Calculated properties

| Crystal | Symmetry | System | Theory | Remark | Highest Γ-point phonon frequency [1/cm] | measured |
|---|---|---|---|---|---|---|
| ordered SnS1.75Se0.25 | R3m, rhombohedral | 4.5 GPa | DFT-r2SCAN | without LO-TO splitting | 336 | - |
| delafossite CuFeO2 | R-3m | - | optB86b-vdW | without LO-TO splitting | 672 | highest zone-centre phonon 692 cm⁻¹ (delafossite 3R rhombohedral, single crystal, 300 K, polarized micro-Raman) |
| In6S2Se2Te5 | C2/m | on the lattice of Sb6S2Se2Te5 | rVV10 | without LO-TO splitting | 244 | - |
| Cs2Tl8Al10HfGe9O40 | P-4 | - | DFT-HSE06 | without LO-TO splitting | 968 | - |
| In4N2PSb | P3m1, trigonal | -3% isotropic strain within the (0001) plane | DFT-r2SCAN | without LO-TO splitting | 509 | - |
| BaSrZr2O6 | Amm2 | - | MACE-MPA-0 (machine-learned potential) | without LO-TO splitting | 748 | - |
| LaAlIn2O6 | R-3, rhombohedral | - | DFT-r2SCAN | without LO-TO splitting | 609 | - |
| SrAg2SiS4 | I222, orthorhombic | - | DFT-r2SCAN | without LO-TO splitting | 512 | - |
| Cd5ZnSSe5 | R3, rhombohedral | +1% isotropic strain within the (0001) plane | DFT-HSE06 | without LO-TO splitting | 263 | - |
| GaVO4 | I-4, tetragonal | - | DFT-HSE06 | without LO-TO splitting | 1040 | - |
| Ba2ZnBi2 | Ibam, orthorhombic | - | r²SCAN+rVV10 | without LO-TO splitting | 156 | - |
| Al2SnO5 | Cmcm, orthorhombic | - | DFT-r2SCAN | without LO-TO splitting | 880 | - |
| LaMnO3 | Pnma, orthorhombic | - | r²SCAN+U | has imaginary modes; without LO-TO splitting | 556 | highest zone-centre phonon 612.3 cm⁻¹ (polycrystal, 295 K, polarized micro-Raman) |
| Ti2CuAg3 | P-6m2, hexagonal | -1.5% isotropic strain within the (11-20) plane | DFT-r2SCAN | without LO-TO splitting | 241 | - |
| Mg5CdZn4Sn2 | I4/mmm | - | DFT-r2SCAN | without LO-TO splitting | 247 | - |
| LaCu2Si3 | P6/mmm, hexagonal | - | DFT-r2SCAN | without LO-TO splitting | 341 | - |